Simulation summary

## PtNi (space group Pmmn)
DFT (PBEsol) results
N(E) within ~0.2 eV of E_F: 1.523 states/eV per atom
mean magnitude of the group velocity on the Fermi surface: 2.534 10⁵ m/s
spin polarisation near the Fermi level: -56.08 %
polycrystalline shear modulus in the Voigt-Reuss-Hill approximation: 86.59 GPa
E_Hill: 233.0 GPa
largest on-site spin moment: 0.733 μB
measured: Ni0.5Pt0.5 (alloy, Fm-3m): ordered moment 0.28 μB (for Ni, magnetic diffuse neutron scattering)

## Sb2TeS2 (space group R-3m)
r2SCAN + spin-orbit coupling results
remark: The undoped crystal's own electrons and holes change the coefficient by 10 μV/K or more up to 10¹⁸ per cm³ at 600 K and up to 10¹⁹ at 900 K, and the second set's often at heavier doping and lower temperature too. Those values, of which some even have their sign reversed, hang on the gap, and on giving electrons and holes the same relaxation time. r2SCAN usually makes a gap too narrow. HSE06 gives these bands a gap of 1.08 eV
thermoelectric power of the undoped crystal at 600 K: -253 uV/K
thermoelectric power of the undoped crystal at 900 K: -153 uV/K